- La4Ag3AuTe8 (P1): r²SCAN D_calc 7.19 g/cm3, signed distance to the hull of all other phases (positive above) 16 meV atom⁻¹, E_coh 4.09 eV per atom
- SrMgB2O5 (P21/c), N on O's site, site 4e at 0.28 0.08 0.55: r2SCAN with HSE06 band edges zero-phonon line for electron capture in charge state 0 4.11 eV, reorganization energy for electron capture by the q = 0 defect 1.37 eV, average phonon energy for electron capture in charge state 0 104 meV, Huang–Rhys factor S (lower bound, electron capture, q = 0) 13.3, classical barrier for nonradiative electron capture in the 0 charge state 1.36 eV, photoluminescence peak energy for radiative recombination of a conduction-band electron with the defect in charge state 0 2.73 eV
- YPdCuSi2 (I-4m2): r²SCAN principal component of the electric field gradient at the yttrium site 1.02 ×10²¹ V/m², asymmetry parameter η of the Y EFG tensor 0.00, principal component of the electric field gradient at the palladium site -1.43 ×10²¹ V/m², asymmetry parameter η of the Pd EFG tensor 0.00, Pd quadrupolar coupling constant C_Q (absolute value) 22.8 MHz, position of the highest-frequency peak in the palladium NQR spectrum 6.84 MHz
- CaAg2 (Imma): r²SCAN CIELAB lightness L* 90, color coordinate a* -1, b* value 2, chroma (C*_ab) 3
- Sr3BiBr3 (Pm-3m): HISS computed band gap 2.47 eV
- La4O3N2 (C2/m): r²SCAN electron effective mass in a direction tilted 16 degrees from the a axis 0.66 m_0, electron effective mass along b 0.95 m_0, electron effective mass at 16° from c* 3.8 m_0
- Ba2MgAsP (Cmc21): r2SCAN+rVV10 hole eff. mass (a direction) 0.34 m_0, hole mass along the b-axis 1.4 m_0, hole eff. mass (c direction) 1.4 m_0
- BN (F-43m), Si migration by the interstitial mechanism, zinc-blende, charge +2: HSE 3D migration barrier 4.44 eV
- Cmcm TiSi2(021) on Pnma SrCaGe(100): r2SCAN+rVV10 (remark: this method failed a lab check: work of separation) work of separation (WoS) 1.21 J m⁻²
- CsNiBr3(11-20) (P63/mmc), top layer Br, then CsNiBr, from the bulk band edges: HSE surface ionization potential (IP) 7.13 eV
- MoO(P2O7) (Pnma): HSE computed band gap 2.26 eV
- ordered Cs0.5K0.5ClF (I4mm): r2SCAN shifted to the HSE06 gap refractive index in the long-wavelength limit 1.64, optical dielectric constant 2.70, refractive index at a wavelength of 589 nm 1.68, birefringence in the long-wavelength limit 0.462, birefringence Δn at 589 nm 0.531, absorption threshold for vertical transitions at α = 1 μm⁻¹ 4.65 eV
- FeRh2Pt (P4/mmm): r²SCAN principal component of the electric field gradient at the iron site -0.73 ×10²¹ V/m², asymmetry parameter η of the Fe EFG tensor 0.00, principal component of the electric field gradient at the rhodium site 0.85 ×10²¹ V/m²
- delafossite AgAlO2 (R-3m): an optimally tuned hybrid with spin-orbit coupling computed band gap 3.49 eV; vs experiment: optical gap 3.6 eV (powder, diffuse reflectance)
- YRhCuAu (Pmmm): r²SCAN Au 5d electron count per atom (filled states) 9.6, gold 5d band centre (filled states only, Fermi level at zero) -5.49 eV
- La2Sn2O7 (Fd-3m): HSE computed band gap 4.40 eV; vs experiment: optical gap 3.93 eV (cubic, hydrothermal powder, 13 nm crystallites, from absorption edge, UV-vis diffuse reflectance)